First-principles data

[r2SCAN with spin–orbit coupling] CaYCuTe₃ (P2₁/m), free carriers (electrons) (remark: The undoped crystal's own electrons and holes change the coefficient by 10 μV/K or more up to 10¹⁸ per cm³ at 600 K and up to 10¹⁹ at 900 K, and the second set's often at heavier doping and lower temperature too. Those values hang on the gap, and on giving electrons and holes the same relaxation time. r2SCAN usually makes a gap too narrow. HSE06 gives these bands a gap of 0.92 eV): S (900 K, doping 1e+18 cm⁻³) = -148 μV K⁻¹, S (900 K, doping 1e+19 cm⁻³) = -295 μV K⁻¹, S (900 K, doping 1e+20 cm⁻³) = -168 μV K⁻¹
[HSE06] KOsO4 (I41/a): maximum absolute local magnetic moment on Os (atomic-sphere integration) = 0.32 Bohr magnetons
[HSE06 with spin–orbit coupling] HgPdP₂O₇ (C2/c), hole-type charge carriers (remark: The holes are so heavy that they may hop rather than move in bands, which the calculation assumes): S (300 K, doping 1e+18 cm⁻³) = 736 μV K⁻¹, S (300 K, doping 1e+19 cm⁻³) = 538 μV K⁻¹, S (300 K, doping 1e+20 cm⁻³) = 342 μV K⁻¹, S (300 K, doping 1e+21 cm⁻³) = 154 μV K⁻¹
[LDA] SiO2 (I-42d): calculated smallest direct gap = 5.727 eV [experimental value: SiO2 (P42/mnm): optical gap 8.75 eV (single crystal, 290 K, optical absorption threshold)]
[r2SCAN] BaFe2Ga9 (P6/mmm): 5p-projected electron count per Ba site in the occupied bands = 5.9, centroid of the occupied Ba 5p PDOS (EF = 0) = -13.96 eV, 3d-projected electron count per Fe site in the occupied bands = 7.0, centroid of the occupied Fe 3d PDOS (EF = 0) = -2.06 eV, 4s-projected electron count per Ga site in the occupied bands = 1.1, centroid of the occupied Ga 4s PDOS (EF = 0) = -6.20 eV
[r2SCAN] ScZnIn₂ (P4/mmm), Zn 2p core-level photoemission, reference: zinc, in space group 194: EB referred to the Fermi level = 1021.56 eV, core-level shift = -0.24 eV, initial-state CLS = -0.33 eV, core-hole screening contribution to the binding energy shift = 0.09 eV
[r2SCAN] CoOs₃ (P6̄m2): largest atom-resolved magnetic moment = 1.72 Bohr magnetons, saturation magnetisation μ_0M_s = 0.36 T, absolute spin polarisation at the Fermi level = 13 %, energy change from FM to the most stable non-FM ordering = 24 meV per magnetic atom
[r2SCAN] cadmium metatitanate (Pna2₁): bulk modulus −V(∂P/∂V) = 165 GPa [experimental value: CdTiO3 (phase not stated): bulk modulus 214 GPa]
[r2SCAN+rVV10 with HSE06 band edges] Au(001) on Al-ended LiAlO2(101) (γ-LiAlO2 structure): Ec − EF at the interface = 3.81 eV
[r2SCAN] Zr3SiN (Cmcm): bulk modulus = 170 GPa
[r2SCAN] MgGa₂ (P6/mmm): resistivity–mean free path product along the worst axis = 8.16 ×10⁻¹⁶ Ω m²
[r2SCAN+rVV10 shifted to the HSE06 gap] SrCuInSe₃ (P2₁/m): refractive index n (λ → ∞) = 2.72, optical permittivity ε_opt = 7.42, n(589 nm) = 3.10, static electronic birefringence = 0.206, birefringence Δn at 589 nm = 0.476, direct absorption edge (α = 1 μm⁻¹) = 1.37 eV
[r2SCAN] Y₂CH₂ (P3̄m1): ωp = 1.19 eV, root-mean-square Fermi velocity = 3.58 ×10⁵ m/s, product of resistivity and mean free path = 141 ×10⁻¹⁶ Ω m², lowest plasma frequency ωp = 1.10 eV, ħω_p (max) = 1.34 eV, resistivity–mean free path product along the best axis = 113 ×10⁻¹⁶ Ω m²
[r2SCAN] La2Pt4ZnAl3 (P-4m2): energy width ΔE of the hyperbolic window = 0.00 eV, average interband ε₂ between 800 and 2500 nm = 34
[r2SCAN+rVV10] KCuCdS₂ (P2/c): Cu quadrupolar coupling constant CQ (absolute value) = 60.2 MHz, highest ν_NQR(Cu) = 30.2 MHz, EFG Vzz (Cd) = 6.63 ×10²¹ V/m², EFG asymmetry (Cd) = 0.37, EFG Vzz (S) = -2.16 ×10²¹ V/m², EFG asymmetry (S) = 0.37
[r2SCAN] CuCrHfS₄ (P2/m): conduction-band density-of-states effective mass = 1.3 m_e, CB effective density of states at 300 K = 3.9e+19 cm⁻³, spacing of the two lowest conduction bands in the spin channel of the CBM = 0.10 eV, effective hole mass = 0.40 m_e, valence-band density-of-states effective mass = 0.55 m_e, VB effective density of states at 300 K = 1e+19 cm⁻³
[r2SCAN] Mg2CdZnTe4 (P-4m2): volume = 32.8 Å³/atom
[r2SCAN+U+rVV10] TlMo₂O₂Cl₇ (P1̄): electron band mass = 37.00 m_e
[r2SCAN] V₈N (P4₂/mnm): ωp = 3.77 eV, root-mean-square Fermi velocity = 2.64 ×10⁵ m/s, product of resistivity and mean free path = 9.64 ×10⁻¹⁶ Ω m², lowest plasma frequency ωp = 3.07 eV, ħω_p (max) = 4.87 eV, resistivity–mean free path product along the best axis = 5.92 ×10⁻¹⁶ Ω m²
[r2SCAN] Ba₂AgP (R3̄m): r²SCAN energy gap without spin-orbit interaction = 0.86 eV
[r2SCAN] Sr₃Pd₂Sn₄ (C2/m): modulus of elasticity in shear = 29.3 GPa, modulus of elasticity in tension = 73.9 GPa, Poisson's ratio σ = 0.26, density = 6.47 g/cm³, bulk modulus −V(∂P/∂V) = 48.1 GPa, universal elastic anisotropy index = 0.38
[r2SCAN] Rb2NbF6 (P-3m1): one-dimensional rms displacement of Rb atoms at 298 K = 0.138 angstrom, one-dimensional rms displacement of Nb atoms at 298 K = 0.109 angstrom, one-dimensional rms displacement of F atoms at 298 K = 0.165 angstrom
[HSE06] pyrochlore scandium pyrosilicate, at a pressure of 4 GPa: lowest ω_opt(Γ) (< 0 if imaginary) = 36.11 1/cm
[r2SCAN+rVV10] La₅PSe₄ (I4/mmm): stiffness matrix element C11 = 127 GPa, stiffness matrix element C12 = 79.6 GPa, stiffness matrix element C13 = 23.1 GPa, stiffness matrix element C33 = 182 GPa, stiffness matrix element C44 = 22.0 GPa, stiffness matrix element C66 = 83.5 GPa